Simulation summary

| Compound | Space group | System | experimental value | Theory | Remark | Result |
|---|---|---|---|---|---|---|
| SrMgP3O2N5 | P21/c | at 600 K | - | r²SCAN | - | upper cut-off frequency enclosing 50% of the integrated spectral thermal conductivity κ(ω) 60 cm^-1; upper cut-off frequency enclosing 90% of the integrated spectral thermal conductivity κ(ω) 412 cm^-1 |
| orthorhombic NiZr3N | Cmcm | - | - | r²SCAN | - | phonon energy ħω below which 50% of the resistivity ρ(77 K) arises 18 meV |
| orthorhombic Ni2YSi | Pnma | - | - | r²SCAN | - | E_f -0.71 eV/atom |
| SrAsS3 | P1 | - | - | HSE06 | - | calculated min. direct gap 2.61 eV; calculated Eg^SOC 2.53 eV |
| tetragonal ZnCuAgSiTe4 | I-4 | - | - | HSE06 | - | calculated min. direct gap 1.66 eV |
| rhombohedral Zn2Pd7Sr3 | R-3m | - | - | r²SCAN | - | bulk modulus B 95 GPa |
| C14H14N6O | Cc | - | - | r²SCAN+rVV10 | - | valence-band separation Ev1 − Ev2 0.00 eV |
| RbKFeCl4 | P21 | - | - | r²SCAN+U+rVV10 | - | calculated min. direct gap 2.99 eV |
| brannerite-type V2ZnO6 | - | - | - | HSE06 | - | electron band mass 1.57 mₑ |
| orthorhombic URa2O4 | Pbam | - | - | r²SCAN+U | - | mean Bader effective charge QB of Ra 1.56 e; mean Bader effective charge QB of U 2.50 e; mean Bader effective charge QB of O -1.40 e |
| rhombohedral UN | R-3m | - | UN (Fm-3m): volume = 14.62 Å³/atom (diffraction) | r²SCAN | - | cell volume per atom 14.8 A^3/atom |
| orthorhombic Au2O7Se2 | Pba2 | hole transport | - | HSE06 + spin-orbit coupling | The holes are so heavy that they may hop rather than move in bands, which the calculation assumes | thermopower at 600 K for a doping level of 1e+18 cm⁻³ 812 μV/K; thermopower at 600 K for a doping level of 1e+19 cm⁻³ 614 μV/K; thermopower at 600 K for a doping level of 1e+20 cm⁻³ 415 μV/K; thermopower at 600 K for a doping level of 1e+21 cm⁻³ 212 μV/K |